Calculated properties

According to r²SCAN+rVV10, I1 La2 P1 in P6₃/mmc has a volume of 30.9 Å³/atom.
At the self-consistent phonons (a learned potential corrected by r²SCAN, on DFT's structure as the potential relaxed it when warm) level, cubic cesium lead fluoride in Pm3̄m (temperature: 300) shows a lowest static frequency in the superlattice at 300 K by SCPH in a potential corrected to r2SCAN of 9 cm⁻¹, a static frequency of the softest mode that doubles the cell at 300 K by SCPH in a potential corrected to r2SCAN of 9 cm⁻¹, a static frequency of the lowest optical mode at Γ at 300 K by SCPH in a potential corrected to r2SCAN of 48 cm⁻¹, a static frequency of the lowest optical mode at Γ, if it's polar, at 300 K by SCPH in a potential corrected to r2SCAN of 48 cm⁻¹, an anharmonicity σ at 300 K by SCPH as relaxed by a learned potential corrected to r2SCAN of 0.5 and a volume at 300 K by SCPH in a potential corrected to r2SCAN of 22.81 Å³ per atom. Experiment gives it a volume of 21.77 Å³/atom (diffraction).